{"compound": "tetragonal InAlP₂", "space_group": "I4̄2d", "system": "temperature: 300", "method": "r2SCAN+rVV10", "lattice thermal conductivity along the c axis at room temperature (BTE, r2SCAN) [W/(m K)]": 28.61}
{"compound": "tetragonal BaLa₂ZnTe₅", "space_group": "I4/mcm", "system": "temperature: 300", "method": "DFT-r2SCAN", "lattice thermal conductivity along the c axis at room temperature (BTE, r2SCAN) [W/(m K)]": 0.35}
{"compound": "sphalerite zinc selenide", "system": "temperature: 300", "method": "DFT-r2SCAN", "lattice thermal conductivity along the c axis at room temperature (BTE, r2SCAN) [W/(m K)]": 19.70, "measured": "thermal conductivity = 0.2 W/(cm K) (300 K, n-type, approximate)"}
{"compound": "In2SiTe", "space_group": "I-42d", "system": "temperature: 300", "method": "DFT-r2SCAN", "lattice thermal conductivity along the c axis at room temperature (BTE, r2SCAN) [W/(m K)]": 5.64}
{"compound": "orthorhombic lithium aluminate", "space_group": "Pnma", "system": "temperature: 300, grain: 20", "method": "r2SCAN+rVV10", "lattice thermal conductivity along the c axis at room temperature (BTE, r2SCAN) [W/(m K)]": 14.28, "measured": "LiAlO2 (P41212): thermal conductivity = 13.5 W/(m K) (300 K, experimental value quoted from Ortiz et al.)"}
{"compound": "rhombohedral InGeTe₃", "space_group": "R3̄", "system": "temperature: 300", "method": "r2SCAN+rVV10", "lattice thermal conductivity along the c axis at room temperature (BTE, r2SCAN) [W/(m K)]": 0.70, "measured": "thermal conductivity = 0.78 W/(m K) (polycrystal, 295 K, laser flash with Dulong-Petit heat capacity)"}
{"compound": "cubic ruthenium ditelluride", "system": "temperature: 300, grain: 50", "method": "DFT-r2SCAN", "lattice thermal conductivity along the c axis at room temperature (BTE, r2SCAN) [W/(m K)]": 17.00, "bulk-normalised phonon thermal conductivity κph/κph,bulk at grain size d = 50 nm and T = 300 K (r2SCAN) [%]": 45}
{"compound": "Cs5SnP3", "space_group": "P21/c", "system": "temperature: 300", "method": "DFT-r2SCAN", "lattice thermal conductivity along the c axis at room temperature (BTE, r2SCAN) [W/(m K)]": 0.22}